| crystal | space group | case | method | result | observed |
|---|---|---|---|---|---|
| CaNH | Pnma, orthorhombic | - | DFT-r2SCAN | formation energy -0.93 eV per atom | - |
| TaO2Br | Cmcm | - | DFT-HSE06 | theoretical band gap 2.80 eV | - |
| ReRhPt | Pnma, orthorhombic | - | DFT (LDA) | formation energy -0.20 eV per atom | - |
| BN | Fmm2, orthorhombic | - | GFN1-xTB (tight binding) | volume 9.3 Å³ per atom | BN (F-43m): volume = 5.91 Å³/atom (diffraction) |
| GeBiGaS₄ | I4̄m2, tetragonal | - | PET-MAD-S 1.6 (machine-learned potential) | lowest optical phonon at the zone centre (negative if imaginary) -190.9 cm⁻¹ | - |
| Hf2Ga | I4/mcm | - | DFT-r2SCAN | magnetic moment 0.00 μB per atom | - |
| L12 Pd₃Pt | - | - | DFT-PBE | energy of mixing from Pd and Pt in the Fm-3m structure -13.47 meV/atom | - |
| MoTe₂ | - | freestanding sheet, bilayer, 180° twist, Te on top of Te | r2SCAN+rVV10 | binding energy of the two layers 0.209 J/m² | - |
| NbMoN2 | Imm2 | - | DFT-PBEsol | lowest optical phonon at the zone centre (negative if imaginary) 224.9 cm⁻¹; electron-phonon coupling constant λ 0.489; electrons' mean free path at 300 K 6.197 nm | - |
| AlB2-type YB₂ | - | (0001) biaxial strain, ε = -3.6% | DFT-r2SCAN | density of states within about 0.2 eV of the Fermi level 0.317 states/eV per atom; mean Fermi velocity 6.483 10⁵ m/s; Drude plasma energy (mean over directions) 5.626 eV; Drude plasma energy (in the basal plane) 5.950 eV; Drude plasma energy (along c) 4.914 eV; resistivity times mean free path, ρλ (mean over directions) 10.54 10⁻¹⁶ Ω m² | - |
| wurtzite ZnO | P6₃mc, hexagonal | (0001) biaxial strain, ε = +3.6% | DFT-PBEsol | lattice constant a 3.348 Å; lattice constant c 5.004 Å; density 5.564 g/cm³; mean distance to the nearest neighbour 1.997 Å; shortest distance from O to its first shell of neighbours 1.997 Å; longest distance from O to its first shell of neighbours 2.000 Å | unstrained ZnO (P63mc): a = 3.24, c = 5.19 Å; unstrained ZnO (zincite, P63mc): density = 5.6 g/cm³ (synthetic) |
| ZrWFe | Cmcm | - | DFT-PBE | magnetic moment 0.00 μB per atom | - |